Computed values

Calculations on ScNiRuSi2 (space group I-4m2) with r2SCAN (remark: metallic, and in good metals electrons carry most of the heat) yield a bulk modulus divided by modulus of rigidity of 1.95, a longitudinal speed of sound of 6.93 km/s, a S-wave velocity V_S of 3.83 km/s, an average sound velocity of 4.26 km/s, a T_D of 519 K and a minimum lattice thermal conductivity of 1.4 W/m-K.
With r2SCAN, we obtain for LaHfTaIr₂ (space group I4̄m2, tetragonal) (remark: metallic, and in good metals electrons carry most of the heat) a bulk modulus divided by modulus of rigidity of 3.12, a longitudinal speed of sound of 4.01 km/s, a S-wave velocity V_S of 1.90 km/s, an average sound velocity of 2.14 km/s, a T_D of 228 K and a minimum lattice thermal conductivity of 0.56 W/m-K.
With r2SCAN, we obtain for BaCuIrO₆ (space group C2, monoclinic) a bulk modulus divided by modulus of rigidity of 2.80, a longitudinal speed of sound of 4.40 km/s, a S-wave velocity V_S of 2.17 km/s, an average sound velocity of 2.43 km/s, a T_D of 296 K and a minimum lattice thermal conductivity of 0.81 W/m-K.
With r2SCAN, we obtain for NASICON-type CsZr₂(PO₄)₃ a bulk modulus divided by modulus of rigidity of 2.14, a longitudinal speed of sound of 7.06 km/s, a S-wave velocity V_S of 3.79 km/s, an average sound velocity of 4.23 km/s, a T_D of 511 K and a minimum lattice thermal conductivity of 1.3 W/m-K.
Calculations on Sr₅Zn (space group P4/mmm, tetragonal) with r2SCAN (remark: metallic, and in good metals electrons carry most of the heat) yield a bulk modulus divided by modulus of rigidity of 1.66, a longitudinal speed of sound of 3.01 km/s, a S-wave velocity V_S of 1.74 km/s, an average sound velocity of 1.93 km/s, a T_D of 160 K and a minimum lattice thermal conductivity of 0.28 W/m-K.
Calculations on LiNb10O18 (space group P21/c) with r2SCAN (remark: metallic, and in good metals electrons carry most of the heat) yield a bulk modulus divided by modulus of rigidity of 2.02, a longitudinal speed of sound of 7.06 km/s, a S-wave velocity V_S of 3.86 km/s, an average sound velocity of 4.30 km/s, a T_D of 555 K and a minimum lattice thermal conductivity of 1.5 W/m-K.
With r2SCAN, we obtain for Zr₃Fe₈In (space group R3m, rhombohedral) (remark: metallic, and in good metals electrons carry most of the heat) a bulk modulus divided by modulus of rigidity of 1.73, a longitudinal speed of sound of 5.47 km/s, a S-wave velocity V_S of 3.13 km/s, an average sound velocity of 3.47 km/s, a T_D of 421 K and a minimum lattice thermal conductivity of 1.1 W/m-K.
Calculations on Zn(NH3)2Se4 (space group P21) with r²SCAN+rVV10 yield a bulk modulus divided by modulus of rigidity of 1.79, a longitudinal speed of sound of 3.01 km/s, a S-wave velocity V_S of 1.70 km/s, an average sound velocity of 1.89 km/s, a T_D of 231 K and a minimum lattice thermal conductivity of 0.60 W/m-K.
Calculations on ZrHSeI (space group R3m) with r²SCAN+rVV10 yield a bulk modulus divided by modulus of rigidity of 1.62, a longitudinal speed of sound of 3.60 km/s, a S-wave velocity V_S of 2.10 km/s, an average sound velocity of 2.33 km/s, a T_D of 252 K and a minimum lattice thermal conductivity of 0.57 W/m-K.
With r2SCAN, we obtain for Sm₃MnAlS₇ (space group P6₃, hexagonal) a bulk modulus divided by modulus of rigidity of 1.81, a longitudinal speed of sound of 4.78 km/s, a S-wave velocity V_S of 2.69 km/s, an average sound velocity of 2.99 km/s, a T_D of 320 K and a minimum lattice thermal conductivity of 0.73 W/m-K.
Calculations on YSc3Se4 (space group Cmmm) with r2SCAN (remark: metallic, and in good metals electrons carry most of the heat) yield a bulk modulus divided by modulus of rigidity of 2.04, a longitudinal speed of sound of 5.21 km/s, a S-wave velocity V_S of 2.84 km/s, an average sound velocity of 3.16 km/s, a T_D of 340 K and a minimum lattice thermal conductivity of 0.79 W/m-K.
Calculations on Mg2Rh3Si (space group Cmmm) with r2SCAN (remark: metallic, and in good metals electrons carry most of the heat) yield a bulk modulus divided by modulus of rigidity of 1.80, a longitudinal speed of sound of 6.02 km/s, a S-wave velocity V_S of 3.40 km/s, an average sound velocity of 3.78 km/s, a T_D of 469 K and a minimum lattice thermal conductivity of 1.2 W/m-K.
With r2SCAN, we obtain for Ca₃Ni₄P₄ (space group Immm, orthorhombic) (remark: metallic, and in good metals electrons carry most of the heat) a bulk modulus divided by modulus of rigidity of 1.83, a longitudinal speed of sound of 6.41 km/s, a S-wave velocity V_S of 3.60 km/s, an average sound velocity of 4.01 km/s, a T_D of 475 K and a minimum lattice thermal conductivity of 1.2 W/m-K.
With r2SCAN, we obtain for Sc₂Ga₃Si₂ (space group C2/m, monoclinic) (remark: metallic, and in good metals electrons carry most of the heat) a bulk modulus divided by modulus of rigidity of 1.45, a longitudinal speed of sound of 5.99 km/s, a S-wave velocity V_S of 3.59 km/s, an average sound velocity of 3.97 km/s, a T_D of 460 K and a minimum lattice thermal conductivity of 1.1 W/m-K.
Calculations on PbZrO₃ (space group Imma, orthorhombic) with r2SCAN yield a bulk modulus divided by modulus of rigidity of 2.14, a longitudinal speed of sound of 5.70 km/s, a S-wave velocity V_S of 3.06 km/s, an average sound velocity of 3.41 km/s, a T_D of 420 K and a minimum lattice thermal conductivity of 1.1 W/m-K.
Calculations on CsTa₃O₆(SeO₃)₂ (space group P3̄m1, trigonal) with r2SCAN yield a bulk modulus divided by modulus of rigidity of 1.64, a longitudinal speed of sound of 4.10 km/s, a S-wave velocity V_S of 2.38 km/s, an average sound velocity of 2.64 km/s, a T_D of 313 K and a minimum lattice thermal conductivity of 0.78 W/m-K.
Calculations on Sr₂Ir₂Si₂B (space group C2/m, monoclinic) with r2SCAN (remark: metallic, and in good metals electrons carry most of the heat) yield a bulk modulus divided by modulus of rigidity of 1.64, a longitudinal speed of sound of 4.13 km/s, a S-wave velocity V_S of 2.39 km/s, an average sound velocity of 2.66 km/s, a T_D of 289 K and a minimum lattice thermal conductivity of 0.66 W/m-K.
Calculations on Ca3Al4Si6 (space group P-3m1) with r2SCAN (remark: metallic, and in good metals electrons carry most of the heat) yield a bulk modulus divided by modulus of rigidity of 1.49, a longitudinal speed of sound of 7.15 km/s, a S-wave velocity V_S of 4.26 km/s, an average sound velocity of 4.72 km/s, a T_D of 508 K and a minimum lattice thermal conductivity of 1.1 W/m-K.
With r2SCAN, we obtain for Cu₂ZnSiTeSe₃ (space group Cm, monoclinic) a bulk modulus divided by modulus of rigidity of 2.22, a longitudinal speed of sound of 4.45 km/s, a S-wave velocity V_S of 2.36 km/s, an average sound velocity of 2.64 km/s, a T_D of 279 K and a minimum lattice thermal conductivity of 0.64 W/m-K.
With r2SCAN, we obtain for Ba₆Ti₅OS₁₅ (space group C222₁, orthorhombic) a bulk modulus divided by modulus of rigidity of 1.90, a longitudinal speed of sound of 4.62 km/s, a S-wave velocity V_S of 2.57 km/s, an average sound velocity of 2.86 km/s, a T_D of 297 K and a minimum lattice thermal conductivity of 0.66 W/m-K.
Calculations on Y2BiS (space group R-3m) with r²SCAN+rVV10 (remark: metallic, and in good metals electrons carry most of the heat) yield a bulk modulus divided by modulus of rigidity of 1.63, a longitudinal speed of sound of 4.53 km/s, a S-wave velocity V_S of 2.63 km/s, an average sound velocity of 2.92 km/s, a T_D of 295 K and a minimum lattice thermal conductivity of 0.63 W/m-K.
With r²SCAN+U, we obtain for Ca₃Co₂O₆ (space group C2/c, monoclinic) a bulk modulus divided by modulus of rigidity of 1.66, a longitudinal speed of sound of 7.05 km/s, a S-wave velocity V_S of 4.08 km/s, an average sound velocity of 4.52 km/s, a T_D of 602 K and a minimum lattice thermal conductivity of 1.7 W/m-K. In experiments on Ca3Co2O6 (R-3c), the Debye temperature is 415 K (single crystal, calorimetric, relaxation calorimetry).
With r2SCAN, we obtain for Y₂RhIrB₂N₂ (space group P4̄m2, tetragonal) (remark: metallic, and in good metals electrons carry most of the heat) a bulk modulus divided by modulus of rigidity of 2.08, a longitudinal speed of sound of 6.40 km/s, a S-wave velocity V_S of 3.47 km/s, an average sound velocity of 3.87 km/s, a T_D of 492 K and a minimum lattice thermal conductivity of 1.4 W/m-K.
With r²SCAN+U, we obtain for BaNi₄O₈ (space group R3̄m, rhombohedral) a bulk modulus divided by modulus of rigidity of 2.14, a longitudinal speed of sound of 5.82 km/s, a S-wave velocity V_S of 3.12 km/s, an average sound velocity of 3.49 km/s, a T_D of 434 K and a minimum lattice thermal conductivity of 1.2 W/m-K.